trigonal ordered Sc0.5In0.5N (P3m1), +1.2% biaxial strain in the (0001) plane / r2SCAN meta-GGA / theoretical Eg: 1.8 eV
hexagonal Al3Ni2La (P6/mmm) / r2SCAN+rVV10 / theoretical Eg: 0.0 eV
cubic aluminium phosphide, +1% biaxial strain in the (001) plane, other dimensions held / HSE06 hybrid DFT / theoretical Eg: 2.3 eV [experimental value: unstrained AlP (F-43m): band gap 2.45 eV (300 K, indirect absorption edge)]
rhombohedral ordered GaSe0.25S0.75 (R3m), start: r²SCAN / GW (G₀W₀@r2SCAN) / theoretical Eg: 2.7 eV
Y3RhTe4 (Cc) / HSE06 hybrid DFT / theoretical Eg: 1.1 eV
monoclinic AuCsSe3 (C2/c) / HSE06 hybrid DFT / theoretical Eg: 1.8 eV
orthorhombic LiC (Immm), at 8 GPa / PBE+D3 / theoretical Eg: 2.7 eV
HgZnS2 (R3m), on the lattice of CdZnS2 / HSE06@PBE / theoretical Eg: 1.5 eV
tetragonal In3Cs2 (I4/mmm) / HSE06 hybrid DFT / theoretical Eg: 0.2 eV
PbReO4F (P21) / HSE06 hybrid DFT / theoretical Eg: 4.5 eV
hexagonal Mg2Li (P6_3/mmc), -1% uniaxial strain along [0001] / r2SCAN meta-GGA / theoretical Eg: 0.0 eV
NiAs-type platinum monobismuthide / DFT (PBEsol) / theoretical Eg: 0.0 eV [experimental value: band gap 0 eV (B8_1, a metal, no gap)]
rhombohedral AuPO2 (R-3m) / DFT (PBEsol) / theoretical Eg: 0.0 eV
SrSn2Si2 (P-3m1), on the lattice of SrAl2Si2 / r2SCAN meta-GGA / theoretical Eg: 0.0 eV
TlSr2NbO6 (R-3) / HSE06 hybrid DFT / theoretical Eg: 3.7 eV
half-Heusler NiScSb (F-43m), +1% biaxial strain in the (111) plane, other dimensions held / GW (G₀W₀@PBEsol) / theoretical Eg: 0.6 eV [experimental value: unstrained NiScSb (F-43m): band gap 0.38 eV (Arrhenius fit of resistivity)]
NbWCo6 (P-6m2) / DFT (PBE) / theoretical Eg: 0.0 eV
hexagonal Nb2VN3 (P-6m2), on the lattice of TaNb2N3 / DFT-LDA / theoretical Eg: 0.0 eV
rock salt calcia / GW (G₀W₀@LDA) / theoretical Eg: 6.2 eV [experimental value: band gap 7.0 eV (NaCl type, approximate value)]
monoclinic Sn2Ti5S12 (C2/m) / HSE06 hybrid DFT / theoretical Eg: 0.9 eV
tetragonal Zn2CdSSe2 (I-4m2) / DFT (PBE) / theoretical Eg: 1.0 eV
tetragonal NaCsS (P4/nmm), at 1.5 GPa / r2SCAN meta-GGA / theoretical Eg: 3.0 eV
Tc6CoGe (Pmm2) / r2SCAN meta-GGA / theoretical Eg: 0.0 eV
rhombohedral WOsSn3O4 (R3m) / HSE06 hybrid DFT / theoretical Eg: 1.8 eV
rhombohedral RbICl2 (rubidium dichloroiodide) (R-3m) / PBEsol0 / theoretical Eg: 3.8 eV
orthorhombic LaLiSiSe4 (Ama2) / r2SCAN+rVV10 / theoretical Eg: 2.2 eV
rock-salt BaS (Fm-3m) / GW (G₀W₀@LDA) / theoretical Eg: 3.6 eV [experimental value: band gap 3.8 eV (rock salt, indirect)]
rhombohedral Ca2PI (R-3m), at 4 GPa / HSE06@PBE / theoretical Eg: 2.1 eV
trigonal InPt2Se3 (P-3m1) / r2SCAN+rVV10 / theoretical Eg: 0.0 eV
wurtzite beryllia, at 10 GPa / GW (G₀W₀@PBE) / theoretical Eg: 10.9 eV [experimental value: BeO (P63mc) at ambient pressure: band gap 10.4 eV]
orthorhombic MoRa2O5 (Pna2_1) / G0W0 with spin-orbit coupling / theoretical Eg: 4.6 eV
NbTi2W3N6 (P3m1) / LDA (VWN) / theoretical Eg: 0.0 eV